Calculated properties

Ta3W3B2P4 (space group Amm2), no spin by PBE => ΔHf -0.61 eV atom⁻¹
monoclinic BaSn(BO3)F (space group Pm) by HSE06 => calculated smallest valence-to-conduction band separation at the same k-point 3.35 eV
rhombohedral Pb2CdTeO6 (space group R-3) by DD-r2SCANH with spin-orbit coupling => calculated energy band gap 3.95 eV
monoclinic CrV2O5 (space group Cc) by r2SCAN+U => ΔHf -2.45 eV atom⁻¹
VO2F (space group Pmmn) by r2SCAN+rVV10 => calculated energy band gap 2.04 eV
monoclinic Li2PtO3 (space group C2/m), treated as non-magnetic by r2SCAN => density 7.67 g/cm³, cohesive energy (E_coh) 4.39 eV atom⁻¹
Ba2PbHfO6 (space group Fm-3m) by r2SCAN => average volume per atom 15.1 Å³/atom
face-centered cubic Ti, +1.6% (111) biaxial strain, out-of-plane dimension fixed by PBE => resistivity–mean free path product in the basal plane 5.654 10⁻¹⁶ Ω m², out-of-plane (c-axis) ρλ product 5.918 10⁻¹⁶ Ω m², E_strained − E_unstrained 7.380 meV atom⁻¹, mean biaxial stress (tension positive) 3.962 GPa
zinc-blende GaP by r2SCAN => average volume per atom 20.3 Å³/atom; vs experiment: volume 20.24 Å³/atom (diffraction)
Cu3Ru/Ru/Pt(111) by VASP (RPBE) => εd -2.23 eV, lowest energy of exchange with the subsurface layer 0.12 eV, signed deviation of OH from the scaling relation -0.23 eV, ORR overpotential 1.70 V
Cr2CoH5 (space group I4mm) by r2SCAN => average volume per atom 7.2 Å³/atom
trigonal SrZn2N2 (space group P-3m1) by r2SCAN+rVV10 => density 6.17 g/cm³, energy relative to the most stable decomposition products -42 meV atom⁻¹, cohesive energy (E_coh) 3.47 eV atom⁻¹